Calculated properties

With r²SCAN+rVV10 with HSE06 band edges, we obtain for NiSi2(110)/monolayer SnSe2 (remark: this method failed a lab check: a barrier's change between two contacts, against spectra) an electron barrier of 0.14 eV and a hole barrier of 1.295 eV.
With DFT-r2SCAN, we obtain for scandium cobalt gallium carbide (Sc2CoGaC) in #123 a unscreened plasma energy of free electrons of 3.17 eV, a lowest plasmon of 15.49 eV, a sunlight absorbed by an opaque piece of 47 %, a daylight through a 10 nm film of 25 % and a mean interband ε2 from 800 to 2500 nm of 24.
With DFT-r2SCAN, we obtain for strontium nickel silicide (SrNi2Si3) in #63 (remark: metallic, and in good metals electrons carry most of the heat) a bulk over shear modulus of 2.05, a longitudinal sound speed of 6.22 km/s, a transverse sound speed of 3.38 km/s, a mean sound speed of 3.77 km/s, a Debye temperature of 452 K and a minimum lattice thermal conductivity of 1.2 W/(m K).
With DFT-r2SCAN, we obtain for HfCoCuAl in P-3m1 a quadrupole coupling size (Co) of 37.2 MHz, a highest NQR line (Co) of 7.92 MHz, a field gradient Vzz (Cu) of -2.58 ×10²¹ V/m², a field gradient's asymmetry (Cu) of 0.07, a quadrupole coupling size (Cu) of 13.7 MHz and a highest NQR line (Cu) of 6.87 MHz.
Calculations on GaGeAsSe in P63mc with DFT-HSE06 yield a calculated band gap of 1.11 eV.
Experimentally, Zn2TiO4 (Fd-3m) has an optical gap of 3.56 eV (cubic inverse spinel, direct Tauc plot, phase assigned within multiphase powder, diffuse reflectance Tauc plot). Calculations on Zn2TiO4 in Fd-3m with DFT-HSE06 yield a calculated band gap of 5.16 eV.
With DFT-r2SCAN, we obtain for Sc4ZrCo in C2/m a mean Bader charge (Sc) of 1.04 e, a mean Bader charge (Zr) of -1.61 e and a mean Bader charge (Co) of -2.54 e.
With r²SCAN+rVV10, we obtain for Cs2IrCl4F2 in #12 an energy above hull of 40 meV/atom, a cohesive energy of 3.62 eV/atom, a density of 4.59 g/cm³ and a formation energy with spin-orbit coupling of -1.839 eV/atom.
With DFT-r2SCAN, we obtain for ordered Ba0.75Sr0.0625Ca0.1875 in #123 a nearest neighbours (Ba–Ba) of 4.29 Å, a nearest neighbours (Ba–Ca) of 4.30 Å and a nearest neighbours (Ba–Sr) of 4.37 Å.
Calculations on Cs2BrClF4 in P2/m with r²SCAN+D3(BJ)-ATM yield a mean electron mass of 3.03 electron masses.
With r²SCAN+SOC, we obtain for holes in Ba2AgScO4 in P4/mmm a Seebeck coefficient at 300 K (doping 1e+18 per cm³) of 533 μV/K, a Seebeck coefficient at 300 K (doping 1e+19 per cm³) of 339 μV/K, a Seebeck coefficient at 300 K (doping 1e+20 per cm³) of 180 μV/K and a Seebeck coefficient at 300 K (doping 1e+21 per cm³) of 114 μV/K.
With DFT-HSE06, we obtain for magnesium indium uranium sulfide (Mg2InUS6) in #146 a calculated least direct gap of 2.44 eV.
Calculations on titanium tin carbide (Ti5Sn2C3) in #166 with DFT-r2SCAN yield a unscreened plasma energy of free electrons of 4.05 eV, a least unscreened plasma energy over polarisations of 2.45 eV, a lowest plasmon of 16.21 eV, a sunlight absorbed by an opaque piece of 47 %, a daylight through a 10 nm film of 26 % and a width of hyperbolic range of 0.00 eV.
Measurements on LaIn3 (Pm-3m) find an electron–phonon coupling constant of 0.44 (by McMillan's formula, from Tc and heat capacity) and a superconducting temperature of 0.71 K (L1_2). With DFT-r2SCAN, we obtain for LaIn3 intermetallic in #221 an electron phonon coupling lambda of 0.58, a three lowest branches share of lambda of 34 %, a superconducting temperature of 1.4 K, a superconducting temperature anisotropic of 1.5 K, a superconducting temperature by McMillan's formula of 1.5 K and a superconducting temperature by Allen and Dynes formula of 1.6 K.
Calculations on calcium platinum silicide (Ca2PtSi3) in #191 with DFT-r2SCAN yield a states at Fermi level with spin-orbit coupling of 0.26 per eV per atom and a cohesive energy with spin-orbit coupling of 4.72 eV/atom.
Calculations on HfNbSe4 in P2/m with r²SCAN+rVV10 yield a mean Bader basin volume (Hf) of 12.9 Å³, a mean Bader basin volume (Nb) of 13.6 Å³ and a mean Bader basin volume (Se) of 29.6 Å³.